Reported measurements

Measurements on MnHg (B2, Pm-3m, Z = 1, powder, 297 K, 52.4 at.% Mn by analysis, X-ray diffraction) yield a volume of the conventional unit cell of 36.53 Å³.
By experiment, one obtains for CuY3SiSe7 (hexagonal, P63, Z = 2) a volume of the conventional unit cell of 543.7 Å³.
Measurements on PuB2 (P6/mmm, Z = 1, diffraction) yield a volume of the conventional unit cell of 34.15 Å³.
By experiment, one obtains for EuAsO4 (I41/amd, 24 atoms per cell) a volume of the conventional unit cell of 327.2 Å³.
Measurements on C6H6NO8Yb (P-1, Z = 2, 298 K, diffraction) yield a volume of the conventional unit cell of 437.8 Å³.
Measurements on Ba2CoAg2Se2O2 (I4/mmm, Z = 2, 298 K, diffraction) yield a volume of the conventional unit cell of 357.3 Å³.
Measurements on Bi3S3O2 (I4/mmm, Z = 4, diffraction) yield a volume of the conventional unit cell of 649.8 Å³.
By experiment, one obtains for Ba2MnV2HO9 (P21/m, Z = 2, 293 K, diffraction) a volume of the conventional unit cell of 407.9 Å³.
Measurements on PtSe2 (CdI2 type, P-3m1, Z = 1) yield a volume of the conventional unit cell of 61.18 Å³.
Measurements on UFeSe3 (Cmcm, 20 atoms per cell, 297 K, diffraction) yield a volume of the conventional unit cell of 439.6 Å³.
Measurements on GdSb (NaCl type, Fm-3m, Z = 4) yield a volume of the conventional unit cell of 240.3 Å³.
Measurements on LiH3CO3 (Pna21, 32 atoms per cell, single crystal, 290 K, single-crystal X-ray diffraction) yield a volume of the conventional unit cell of 314.4 Å³.
Measurements on Mg2TiO4 (spinel, Fd-3m, 56 atoms per cell, high-temperature form synthesized at 973 K) yield a volume of the conventional unit cell of 600.7 Å³.
Measurements on LiBeBO3 (P-1, 12 atoms per cell, 293 K, diffraction) yield a volume of the conventional unit cell of 102.5 Å³.
By experiment, one obtains for YMo2Al4 (YbMo2Al4 type, I4/mmm, Z = 2) a volume of the conventional unit cell of 242.7 Å³.
Measurements on Mn3Al2Si3O12 (spessartine, Ia-3d, 160 atoms per cell, synthetic end member) yield a volume of the conventional unit cell of 1567 Å³.
By experiment, one obtains for H2O (ice VIII, I41/amd, 24 atoms per cell, 110 K) a volume of the conventional unit cell of 161 Å³.
By experiment, one obtains for ZrB2 (P6/mmm, Z = 1, diffraction) a volume of the conventional unit cell of 30.75 Å³.
Measurements on C7H3Br2F2IN3 (P-1, Z = 2, 120 K, diffraction) yield a volume of the conventional unit cell of 543.5 Å³.
By experiment, one obtains for Cr2ZnO4 (spinel, Fd-3m, Z = 8) a volume of the conventional unit cell of 574.5 Å³.
By experiment, one obtains for LaRh2 (Fd-3m, 24 atoms per cell, experimental value quoted from earlier work) a volume of the conventional unit cell of 445.9 Å³.
By experiment, one obtains for NH4IO4 (H0_4 type, I41/a, Z = 4) a volume of the conventional unit cell of 454.2 Å³.
By experiment, one obtains for Cs3Cr2I9 (R-3c, hexagonal axes, Z = 6, diffraction) a volume of the conventional unit cell of 3569 Å³.
By experiment, one obtains for Nb2Al3Ru (alloy, P63/mmc, 12 atoms per cell, X-ray diffraction) a volume of the conventional unit cell of 188.1 Å³.